Calculated properties

Experimentally, GaTe (P63/mmc) has a smallest direct gap of 1.45 eV (film, optical transmission). A sheet of ε-gallium telluride (2 layers) was studied in DFT-PBE, where its theoretical smallest direct gap equals 1.237 eV.
Within PET-OMAD-S (machine-learned potential), MgGeN2 [I-42d] is found to have a bulk modulus of 151 GPa.
Within DFT-r2SCAN, NaFeSe2 [I-42d] is found to have a formation energy of -0.77 eV per atom.
Within PBEsol+DMFT at 600 K with a fixed double counting, paramagnetic, Ca3Ni7Cu2 [R-3m] (double counting: fixed, kelvin: 600) is found to have a paramagnet's gap by DMFT of 0.0 eV, a mass enhancement by DMFT of 1.7, an electronic heat capacity coefficient γ by DMFT, per formula unit of 41.7 mJ/(mol K²), a paramagnet's largest lasting local moment along one axis by DMFT of 0.1 μB and a largest instantaneous local moment along one axis by DMFT of 0.96 μB.
Within r2SCAN+rVV10, Ba2Fe2O5 (dibarium ferrite) [Pmna] is found to have a theoretical least direct gap of 1.58 eV.
Within DFT-PBE, a neutral V_{Al} center (site 2 of 4) in Cu3Al5 [Pmm2] (32-atom cell, Cu-rich) is found to have a formation energy of 0.24 eV.
Within DFT-PBEsol, Li5Cr2H13 [C2/m] is found to have a volume of 7.4 Å³ per atom.
Experiment gives unstrained GaP (F-43m) a hole mass of 0.5 m_e (mean value). Within DFT-PBE, cubic gallium phosphide (-1% biaxial strain in the (001) plane) is found to have a hole mass (harmonic mean over directions) of 0.216 m_e.
Within DFT-r2SCAN, Ta3AlC2 MAX phase is found to have a shear modulus of 170 GPa and a Young's modulus of 413 GPa.
NbSiC2 [P3m1] was studied in DFT-r2SCAN, where its lowest optical phonon at the zone centre (negative if imaginary) equals 157.3 cm⁻¹.
In experiments on NaF (Fm-3m), the band gap is 12.0 eV (298 K, approximate value). Within DFT-PBE, rock-salt sodium fluoride is found to have a theoretical band gap of 6.32 eV.
Na2ScH4 [R-3m] was studied in r2SCAN+rVV10, where its net magnetic moment equals 0.00 μB per atom.
As measured, AlBO3 (R-3c) has a volume of 7.91 Å³/atom (diffraction). Within r2SCAN, at 300 K with vibrations, calcite-type aluminum orthoborate [R-3c] is found to have a volume at 300 K with vibrations by r2SCAN of 8.01 Å³ per atom.
Within DFT-r2SCAN, Ni2Ga3 [P-3m1] is found to have a net magnetic moment of 0.00 μB per atom.
HfMoC [P3m1] was studied in DFT-r2SCAN, where its lowest optical phonon at the zone centre (negative if imaginary) equals 122.6 cm⁻¹.
Experimentally, Al2O3 (phase not stated) has an electronic permittivity of 3.1 (square of refractive index). Within DFT-r2SCAN, κ-alumina is found to have an electronic permittivity of 3.03, a lowest optical vibration of 137 cm⁻¹, a highest vibration at Γ, with the longitudinal shift of 952 cm⁻¹ and a polar coupling factor 1/ε∞ − 1/ε0 of 0.242.
Within PBEsol with the coupling to phonons, La2TeI2 [R-3m] is found to have a Sommerfeld coefficient γ of 9.05 mJ/(mol K²).
Within PBE+D3, CaCd3O4 [Pm-3m] (remark: doubtful) is found to have a density of states within about 0.4 eV of the Fermi level of 0.026 states/eV per atom.
Within DFT-r2SCAN, LiYbAlF6 [P-31c] is found to have a formation energy of -3.78 eV per atom.
BaEu2SiO5 [I4/mcm] was studied in DFT-PBE, where its net magnetic moment equals 1.56 μB per atom.
Within DFT-r2SCAN, ZrMnIr2 [Fm-3m] is found to have a density of 13.67 g/cm³, an energy above competing phases of -15 meV/atom, a cohesive energy of 6.53 eV/atom and a states at Fermi level of 0.20 per eV per atom.
Within a symmetry test for piezoelectricity, InSbF6 [R-3] is found to have a largest piezoelectric shear coefficient of 0.0 pC/N.
Within DFT-r2SCAN, LuMnFe2Be2 [Cmmm] is found to have a net magnetic moment of 1.15 μB per atom.
Within r2SCAN+U, Ag5Mn4O10 [P1] is found to have a volume of 11.9 Å³ per atom.
Within DFT-r2SCAN, Ru2GeSi [P4/mmm] (remark: doubtful) is found to have a density of states within about 0.2 eV of the Fermi level of 0.128 states/eV per atom.
Within DFT-r2SCAN, TiNbB [P3m1] (remark: doubtful) is found to have a Drude plasma energy (along c) of 2.046 eV.
Within DFT-r2SCAN, W3O8 [Cmmm] is found to have a bulk modulus of 293 GPa.
As measured, KPb2(CO3)2F (P63/mmc) has a volume of 14.12 Å³/atom (296 K, diffraction). Within HSE06+D3, KPb2(CO3)2F [P63/mmc] is found to have a volume of 13.9 Å³ per atom.
Within DFT-r2SCAN, ScMn6Ge6 [P6/mmm] is found to have a density of 7.32 g/cm³, an energy above competing phases of -6 meV/atom, a cohesive energy of 3.88 eV/atom and a states at Fermi level of 0.23 per eV per atom.
Within DFT-r2SCAN, BaFe4Ge4 [P4/mmm] is found to have a largest atomic moment of 2.66 μB, a magnetisation of 0.00 T, a size of the spin polarisation at Fermi level of 0.0 % and a lead of parallel spins over the best other order of -42 meV per magnetic atom.
Within PET-OMAD-S (machine-learned potential), Al3PN2 [P3m1] (remark: without LO-TO splitting) is found to have a highest zone-center phonon frequency of 713 cm⁻¹.
Within DFT-PBEsol, Na2HgO2 [I4/mmm] (-4.5% biaxial strain in the (001) plane) is found to have a transverse speed of sound in a polycrystal of 2.044 km/s and an elastic Debye temperature of 280.8 K.